Q: What does DFT-LDA give for Pt3P2 in Ibam (compare: mixture)?
A: The volume in LDA is 14.96 Å³ per atom and the formation energy in LDA is -0.453 eV per atom.

Task: estimate the r2SCAN meta-GGA result for RuGe in Pm-3m.
Answer: formation energy -0.21 eV/atom

Task: estimate the r2SCAN+rVV10 result for PtTe2 in P-3m1.
Answer: formation energy -0.43 eV/atom
Experiment gives it a formation enthalpy of -81 kJ/mol (powder, 298.15 K, calorimetry).

Q: What does LAK give for LuTi3N4 in Pm-3m (remark: doubtful: it includes the strain energy of another functional's geometry)?
A: The energy of mixing from LuN and TiN in the Fm-3m structure is 153.3 meV/atom.